DFT results

Q: What does r2SCAN+rVV10, quasi-harmonic to first order, at constant pressure give for SnNaN in P63mc, hexagonal?
A: The heat capacity at constant pressure at 300 K (r2SCAN) is 65.1 J/(mol K).

Q: What does PBEsol, harmonic, at constant volume give for Pd2CaGe2 in I4/mmm, tetragonal (element: Ge)?
A: The constant-volume heat capacity at 298 K (PBEsol, harmonic approximation) is 119.0 J/(mol K).
In experiments on it, the heat capacity is 123 J/(mol K) (ThCr2Si2-type tetragonal, single crystal, 300 K, relaxation calorimetry).

Q: What does PET-OMAD-S (machine-learned potential) give for Bi4Ni4Sc3Y in P-43m, cubic?
A: The average linear CTE at 300 K is 12.03 10⁻⁶/K, the Grüneisen parameter at 300 K is 1.721, the heat capacity at constant pressure (300 K) is 289.9 J/(mol K) and the entropy (298.15 K) is 421.1 J/(mol K).

Task: estimate the r2SCAN, harmonic, at constant volume result for IrTlCs2Cl6 in Fm-3m, cubic (element: Cs).
Answer: CV(298 K) from r2SCAN harmonic phonons 238 J/(mol K)

Task: estimate the PET-OMAD-S (machine-learned potential) result for Rh3Ag in Pm-3m, cubic.
Answer: average linear CTE at 300 K 11.34 10⁻⁶/K, Grüneisen parameter at 300 K 2.824, heat capacity at constant pressure (300 K) 97.72 J/(mol K) and entropy (298.15 K) 137.48 J/(mol K)

Task: estimate the PET-OMAD-S (machine-learned potential) result for YRbS2 in R-3m, rhombohedral.
Answer: minimum optical phonon frequency ω_min at the Γ point (imaginary modes negative) 75.60 cm^-1, average linear CTE at 300 K 16.99 10⁻⁶/K, linear thermal expansivity normal to the c-axis at 300 K 14.21 10⁻⁶/K, linear expansion coefficient α∥c at 300 K 22.55 10⁻⁶/K, Grüneisen parameter at 300 K 1.528 and heat capacity at constant pressure (300 K) 96.32 J/(mol K)

Task: estimate the PBEsol result for B1 LiCl.
Answer: average linear CTE at 300 K 41.11 10⁻⁶/K, Grüneisen parameter at 300 K 1.863, heat capacity at constant pressure (300 K) 49.00 J/(mol K) and entropy (298.15 K) 57.28 J/(mol K)
In the lab, it shows a linear thermal expansion coefficient of 46 10⁻⁶/K (literature value), a Grüneisen parameter of 1.821 (rock salt, 295 K, from measured expansion, bulk modulus and Cp, ultrasonic pulse), a heat capacity of 48 J/(mol K) (298.15 K, evaluated compilation) and a standard entropy of 59 J/(mol K) (cubic).

Q: What does PET-OMAD-S (machine-learned potential) give for ZnBeS2 in P-4m2, tetragonal?
A: The average linear CTE at 300 K is 6.291 10⁻⁶/K, the Grüneisen parameter at 300 K is 0.774, the heat capacity at constant pressure (300 K) is 82.32 J/(mol K) and the entropy (298.15 K) is 88.68 J/(mol K).

Task: estimate the PBEsol result for ordered Mg0.5Zn0.5O in R-3m, rhombohedral.
Answer: minimum optical phonon frequency ω_min at the Γ point (imaginary modes negative) 164.5 cm^-1, average linear CTE at 300 K 11.78 10⁻⁶/K, linear thermal expansivity normal to the c-axis at 300 K 11.68 10⁻⁶/K, linear expansion coefficient α∥c at 300 K 11.96 10⁻⁶/K, Grüneisen parameter at 300 K 1.754 and heat capacity at constant pressure (300 K) 40.88 J/(mol K)

Q: What does PBEsol give for SrAs2O6 in P-31m, trigonal?
A: The minimum optical phonon frequency ω_min at the Γ point (imaginary modes negative) is 127.4 cm^-1, the average linear CTE at 300 K is 6.075 10⁻⁶/K, the Grüneisen parameter at 300 K is 0.867, the heat capacity at constant pressure (300 K) is 161.01 J/(mol K) and the entropy (298.15 K) is 155.25 J/(mol K).

Task: estimate the PBEsol, harmonic result for ordered NaBr0.25Cl0.75 in Pm-3m, cubic.
Answer: PBEsol first phonon gap edge ratio (upper/lower, 1 if gapless) 1.05, ZPE (PBEsol) 24.4 meV atom⁻¹ and vibrational entropy at 298 K (PBEsol) 76.8 J/(mol K)

Q: What does PET-OMAD-S (machine-learned potential) give for NaCl-type KI?
A: The average linear CTE at 300 K is 38.99 10⁻⁶/K, the Grüneisen parameter at 300 K is 1.454, the heat capacity at constant pressure (300 K) is 51.86 J/(mol K) and the entropy (298.15 K) is 109.86 J/(mol K).
Measurements on KI (Fm-3m) find a linear thermal expansion coefficient of 41 10⁻⁶/K (273 K), a Grüneisen parameter of 1.45 (NaCl structure, 298 K, thermodynamic), a heat capacity of 13.16 cal/(mol K) (298 K) and a standard entropy of 106.3 J/(mol K) (298.15 K).

Task: estimate the r2SCAN, harmonic result for TaLaON2 in Pmc21, orthorhombic.
Answer: upper-to-lower edge frequency ratio of the lowest phonon band gap (r2SCAN, 1 if no gap) 1, phonon zero-point energy computed with the r2SCAN functional 60.7 meV atom⁻¹ and r²SCAN-calculated S_vib at 298 K 115.5 J/(mol K)

Q: What does PBEsol give for Bi2Mg2Ca in P-3m1, trigonal?
A: The minimum optical phonon frequency ω_min at the Γ point (imaginary modes negative) is 57.80 cm^-1, the average linear CTE at 300 K is 15.62 10⁻⁶/K, the linear thermal expansivity normal to the c-axis at 300 K is 13.64 10⁻⁶/K, the linear expansion coefficient α∥c at 300 K is 19.57 10⁻⁶/K, the Grüneisen parameter at 300 K is 1.320 and the heat capacity at constant pressure (300 K) is 121.65 J/(mol K).

Q: What does PBEsol give for ZnO in F-43m, cubic (at 3 GPa)?
A: The Grüneisen parameter at 300 K is 0.336, the heat capacity at constant pressure (300 K) is 39.72 J/(mol K) and the entropy (298.15 K) is 44.96 J/(mol K).
Experimentally, ZnO (P63mc) at ambient pressure has a Grüneisen parameter of 0.66 (298 K). Experimentally, ZnO (zincite, P63mc) at ambient pressure has a heat capacity of 40.25 J/(mol K) (298 K) and a standard entropy of 43.64 J/(mol K) (298 K).

Q: What does PBEsol, harmonic give for CuLi2BSb2 in P-4m2, tetragonal (element: Sb)?
A: The PBEsol first phonon gap edge ratio (upper/lower, 1 if gapless) is 1.09, the ZPE (PBEsol) is 44.7 meV atom⁻¹, the vibrational entropy at 298 K (PBEsol) is 159.0 J/(mol K), the average Sb vibrational frequency (PBEsol) is 129 cm^-1, the antimony mean force constant ⟨F⟩ calculated with PBEsol is 145 N/m and the 1D u_rms (Sb, 0 K, PBEsol) is 0.0358 angstrom.